At the PBEsol level, CdHgS2 in P3m1 shows a volume of 25.2 Å³/atom.
According to r2SCAN+U, HgMnZrF6 in F-43m has a volume of 16.7 Å³/atom.
According to MACE-MPA-0 (machine-learned potential), HfPt2Sn in Fm-3m has a lowest optical phonon at the zone centre (negative if imaginary) of 17.65 cm⁻¹.
At the r²SCAN level, Rb3V5O14 in P31m shows a formation energy of -2.55 eV/atom.
At the r²SCAN level, Ba2In3Ga5 in P-4m2 shows a density of 6.41 g/cm³, an energy above competing phases of 10 meV/atom, a cohesive energy of 3.05 eV/atom and a states at Fermi level of 0.22 per eV per atom.
According to PBE+D3(BJ), an atomically thin sheet of TiSn3S7Se in Cm (thickness 1 layer) has a cleavage energy of 0.35 J/m2.
At the PBE level, Y2MgAu2 in P4/mbm (wavelength: 633, thickness: 10) shows a least plasma energy over polarisations of 3.86 eV, an energy of the lowest plasmon of 11.87 eV, a lightness L* of 79 and a width of the hyperbolic range of photon energy of 0.00 eV.
According to r2SCAN+rVV10, RbGeCl3 in R3c has a calculated band gap of 3.35 eV. Experiment gives RbGeCl3 (P21/m) an optical gap of 3.9 eV (powder, UV-visible absorption edge).